Computed values

r²SCAN+U predicts that CsBaCrF6 (Imma) has an electron density of states mass of 2.4 m_e, an effective density of conduction states at 300 K of 9.4e+19 per cm³, a distance to the next conduction band of its spin of 1.22 eV, a distance to the conduction bottom of the other spin of 1.36 eV, a hole density of states mass of 23 m_e and an effective density of valence states at 300 K of 2.7e+21 per cm³. HSE06, corrected for spin-orbit coupling predicts that Cu2S4SnTl2 (Ibam) has a computed band gap of 1.14 eV. As measured, Cu2S4SnTl2 (Ibam) has a band gap of 1.4 eV (powder). r2SCAN predicts that Cr2MnV8 (C2/m) has a net magnetic moment of 0.17 μB/atom. r²SCAN+rVV10 predicts that hexagonal Ta2AlC(0001) on hexagonal AcCl3(10-10) (remark: this method failed a lab check: work of separation) has a work of separation of 0.93 J/m². r²SCAN with HSE06's shift gives tantalum aluminum niobium oxide glass (Ta0.84Al0.1Nb0.06O2.4) (remark: a learned potential made the glass) a computed Tauc gap of 4.627 eV and a refractive index at 633 nm of 2.085. r2SCAN predicts that the (101) surface of W5Si3 (I4/mcm) has a work function of 4.68 eV. r²SCAN+rVV10 predicts that P2RbS7V(10-1) surface (C2) (P termination above S) has a moment within spheres of topmost atoms (V) of 0.00 μB. r²SCAN+rVV10 predicts that cubic ZrRh3(110) on tetragonal Bi2O2Se(103) has a shortest distance across of 2.05 Å. r2SCAN predicts that In2LaNi9 (P4/mbm) has an elastic constant (C11) of 247 GPa, an elastic constant (C12) of 101 GPa, an elastic constant (C13) of 103 GPa, an elastic constant (C33) of 216 GPa, an elastic constant (C44) of 55.3 GPa and an elastic constant (C66) of 82.4 GPa. r²SCAN+rVV10 predicts that C16H16CuN2O5 (P-1) has an electrons per atom (filled shells, C 2p) of 2.6, a band centre from the valence band top (filled shells, C 2p) of -5.35 eV, an electrons per atom (filled shells, O 2p) of 4.8 and a band centre from the valence band top (filled shells, O 2p) of -3.60 eV. r²SCAN+rVV10 with HSE06 band edges predicts that a cubic PbSe(111)/hexagonal BN(0001) heterostructure has a valence offset (film less substrate) of 2.78 eV. HSE06 + SOC gives p-type conduction in ordered Mg0.5Cd0.5SnAs2 (I-4) a Seebeck coefficient at 300 K (doping 1e+18 per cm³) of 435 μV/K, a Seebeck coefficient at 300 K (doping 1e+19 per cm³) of 253 μV/K, a Seebeck coefficient at 300 K (doping 1e+20 per cm³) of 112 μV/K and a Seebeck coefficient at 300 K (doping 1e+21 per cm³) of 42 μV/K.